BiCuSe2 [Pnma] by r²SCAN with spin–orbit coupling (remark: The undoped crystal's own electrons and holes change the coefficient by 10 μV/K or more up to 10¹⁹ per cm³ at 600 K and up to 10²⁰ at 900 K, and the second set's often at heavier doping and lower temperature too. Those values, of which some even have their sign reversed, hang on the gap, and on giving electrons and holes the same relaxation time. r2SCAN usually makes a gap too narrow) → Sa (undoped, 300 K) -415 μV/K, Sa (undoped, 600 K) -289 μV/K, Sa (undoped, 900 K) -224 μV/K, b-axis Seebeck coefficient αb (undoped, T = 300 K) -267 μV/K, b-axis Seebeck coefficient αb (undoped, T = 600 K) -74 μV/K, b-axis Seebeck coefficient αb (undoped, T = 900 K) -9 μV/K
YCo2Al9 [P6/mmm] by r2SCAN → Co–Al nearest-neighbor distance 2.25 Å, Y–Al nearest-neighbor distance 3.43 Å
GeSbTe3, 2D sheet by r²SCAN+SOC → density of states within about 0.4 eV of the Fermi energy 0.508 states/eV per atom
Zn4(P2S6)3 [C2/m], Br on S's site, site 8j at 0.08 0.35 0.34 by r²SCAN+rVV10 with HSE06 band edges → zero-phonon line for hole capture in charge state 0 1.45 eV, E_rel (h⁺ capture at q = 0) 0.88 eV, ⟨ħω⟩ (h⁺ capture, initial q = 0) 22 meV, lower bound to the Huang-Rhys S factor for hole capture at a centre in charge state 0 40.1, classical hole capture barrier from the configuration coordinate diagram (initial charge 0) 0.09 eV, peak emission energy Eem for hole capture at charge 0 (if radiative) 0.57 eV
TiZrMg [Cmcm, orthorhombic] by r2SCAN → E_f 0.0 eV atom⁻¹
Cu2Cd0.25Co0.75SnS4 [I-42m, tetragonal], random solid solution by r2SCAN → mixing energy per atom (ΔE_mix) 3.6 meV per atom, Ω (regular solution model) 0.156 eV per shared site, mass per unit volume 4.68 g cm⁻³
Au2Pd2Sc3 [C2/m, monoclinic] by r2SCAN → electronic density of states at the Fermi level N(EF) 0.66 per eV per atom
ordered BeSiSb1.5P0.5 [C2, monoclinic] by r²SCAN+rVV10 → net magnetic moment μ 0.0 μB per atom
AlSc2YS6 [R3, rhombohedral] by r2SCAN → constant-volume specific heat capacity at 298 K 0.564 J/(g K)
non-crystalline Sn-Zn-Ga-O (cation ratio Sn:Zn:Ga = 69:25:6) by r²SCAN+rVV10 (remark: a learned potential made the glass) → dens. 6.44 g cm⁻³
Eu2CN2Cl2 [C2/m, monoclinic] by r2SCAN → electron effective mass m* 1.50 m_0
IrMo3Nb4 [Pmmm, orthorhombic] by r2SCAN → V/N 17 Å³ per atom
MoBO3 [Cmcm, orthorhombic] by r²SCAN+U → V/N 11 Å³ per atom
anti-bixbyite Mg3P2(110) on a rhombohedral TlSbTe2(10-11) substrate by r²SCAN+rVV10 with HSE06 band edges → VBM of Mg3P2 relative to TlSbTe2 -1.17 eV
Sn2Zn2Au3 [C2/m, monoclinic] by r2SCAN → bare conduction-electron plasma energy Ep 6.90 eV, minimum principal-axis bare plasma energy ħω_p,min 5.84 eV, lowest bulk plasmon energy 12.24 eV, quasi-static Q_LSPR (−ε1/ε2) at 633 nm 0.88, solar absorptance of an opaque sample 24 %, visible transmittance T_vis at a film thickness of 10 nm 21 %
monoclinic IrBaO3 [C2/m, monoclinic], neutral Ir monovacancy, Wyckoff position 4i (0.42, 0, 0.33), Ir-rich limit by r2SCAN → E_f (unrelaxed) 3.86 eV, change in net magnetic moment 2.5 μB
MnNiBa2ClF7 [P2_1/m, monoclinic] by r²SCAN+U shifted to the HSE06 gap → refractive index in the long-wavelength limit 1.60, electronic contribution to the dielectric constant 2.56, refractive index at a wavelength of 589 nm 1.62, optical anisotropy Δn in the long-wavelength limit 0.047, double refraction for 589 nm light 0.052, Abbe number Vd 58
PtNa2Se2 [Cmc2_1, orthorhombic], interstitial H by r²SCAN with HSE06 band edges → zero-phonon line for hole capture in charge state 0 1.13 eV, E_rel (h⁺ capture at q = 0) 1.03 eV
InHfCo2 [Fm-3m, cubic] by r²SCAN with spin–orbit coupling → Co orbital moment for magnetization along the c axis 0.065 μB, mL(Co) with spins along the a direction 0.065 μB
hexagonal BaTiO3 [P63/mmc] by r2SCAN (remark: has imaginary modes; without LO-TO splitting) → top zone-centre optical mode 776 1/cm [expt.: BaTiO3 (P4mm): highest zone-centre phonon 515 cm⁻¹ (single crystal, Raman)]
ScCuSb2S5 [Cmc2_1, orthorhombic] by r²SCAN with spin–orbit coupling (remark: The undoped crystal's own electrons and holes change the coefficient by 10 μV/K or more up to 10¹⁸ per cm³ at 900 K, and the second set's often at heavier doping and lower temperature too. Those values hang on the gap, and on giving electrons and holes the same relaxation time. r2SCAN usually makes a gap too narrow. HSE06 gives these bands a gap of 1.53 eV) → S (undoped, τ ∝ 1/DOS, 600 K) -770 μV/K, S (undoped, τ ∝ 1/DOS, 900 K) -522 μV/K
ordered Mg0.25Cd0.25Zn0.5S [I-42m, tetragonal] by DD-PBE0 → calculated minimum direct energy gap 3.521 eV
AlxGa1−xN (x = 0.3125)/InxAl1−xN (x = 0.0625), strained to GaN (0001) by HSE06 with spin–orbit coupling → CBM of In0.0625Al0.9375N relative to Al0.3125Ga0.6875N 0.614 eV, calculated Eg(Al0.3125Ga0.6875N) 3.795 eV, calculated Eg(In0.0625Al0.9375N) 4.718 eV
Ga2SiO5 [Pnma, orthorhombic], at p = 9 GPa by r2SCAN → calculated electronic band gap 4.6 eV